DFT results

a-Ta2O5-TiO2 (34.2 mol% Ta2O5, balance TiO2); r2SCAN+rVV10 (remark: a learned potential made the glass); vibrational entropy at 300 K 2.26 k_B per atom; vibrational zero-point energy 73.3 meV atom⁻¹
alpha-nickel sulphide (NiS); PET-OMAD-S (machine-learned potential); wavenumber of the lowest-lying optical phonon at the Brillouin zone centre (negative if imaginary) 97.10 cm^-1; mean coefficient of linear thermal expansion at T = 300 K 20.79 ×10⁻⁶ K⁻¹; linear thermal expansivity normal to the c-axis at 300 K -13.06 ×10⁻⁶ K⁻¹; αc at 300 K 88.48 ×10⁻⁶ K⁻¹; Grüneisen constant γ at 300 K 2.988; Cp (300 K) 49.10 J/(mol K) [experimental value: NiS (R3m): linear thermal expansion coefficient = 14.5 10⁻⁶/K (295 K); NiS (millerite, R3m): heat capacity = 47.11 J/(mol K) (298 K)]
Cu3 Nb1 Zn2 [P4/mmm]; r2SCAN; hull distance 58 meV atom⁻¹; crystal binding energy relative to isolated atoms 3.57 eV/atom; electronic DOS g(EF) 0.41 per eV per atom; unrenormalized Sommerfeld coefficient γ0 5.82 mJ/(mol K²); theoretical density 8.66 g cm⁻³
baria (BaO) [P63/mmc]; r2SCAN; absolute entropy at 298.15 K 68.90 J/(mol K) [experimental value: BaO (phase not stated): standard entropy = 16.8 cal/(mol K) (298 K, nonstoichiometric phase)]
Ba2Pt2Sb [C2/c]; r2SCAN+rVV10; hull distance 87 meV atom⁻¹; crystal binding energy relative to isolated atoms 4.85 eV/atom; electronic DOS g(EF) 0.62 per eV per atom; unrenormalized Sommerfeld coefficient γ0 7.35 mJ/(mol K²); theoretical density 9.73 g cm⁻³; formation energy per atom including spin-orbit coupling -0.915 eV/atom
Cu1 Ge1 La1 [P-6m2]; r2SCAN; hull distance 23 meV atom⁻¹; crystal binding energy relative to isolated atoms 4.62 eV/atom; electronic DOS g(EF) 0.45 per eV per atom; unrenormalized Sommerfeld coefficient γ0 3.18 mJ/(mol K²); theoretical density 6.91 g cm⁻³
CeRu2P2 [I4/mmm]; r2SCAN; hull distance 0.0 meV atom⁻¹; crystal binding energy relative to isolated atoms 5.78 eV/atom; electronic DOS g(EF) 0.61 per eV per atom; unrenormalized Sommerfeld coefficient γ0 7.15 mJ/(mol K²); theoretical density 8.31 g cm⁻³
K2 Na1 O4 Sb1 [P2/c]; r2SCAN, harmonic, at constant volume; r²SCAN-calculated harmonic lattice heat capacity Cv at 298 K 164.8 J/(mol K)
a-Se56As31Si13; r2SCAN+rVV10 (remark: a learned potential made the glass); vibrational entropy at 300 K 4.64 k_B per atom; vibrational zero-point energy 32.0 meV atom⁻¹
Bi1 Cu2 F8 Na1 [I422]; r2SCAN; S_vib at 50 K 31 J/(mol K); S_vib at 100 K 100 J/(mol K); S_vib at 200 K 228 J/(mol K); S_vib at 298 K 326 J/(mol K); S_vib at 600 K 521 J/(mol K); S_vib at 1000 K 671 J/(mol K)
La2 Pd3 Sb1 [P63/mmc]; r2SCAN; hull distance 67 meV atom⁻¹; crystal binding energy relative to isolated atoms 4.78 eV/atom; electronic DOS g(EF) 0.25 per eV per atom; unrenormalized Sommerfeld coefficient γ0 3.60 mJ/(mol K²); theoretical density 8.23 g cm⁻³; formation energy per atom including spin-orbit coupling -0.995 eV/atom
Au5 Ca6 Sb1 [Immm]; r2SCAN; hull distance 53 meV atom⁻¹; crystal binding energy relative to isolated atoms 3.55 eV/atom; electronic DOS g(EF) 0.44 per eV per atom; unrenormalized Sommerfeld coefficient γ0 12.4 mJ/(mol K²); theoretical density 7.64 g cm⁻³; formation energy per atom including spin-orbit coupling -0.871 eV/atom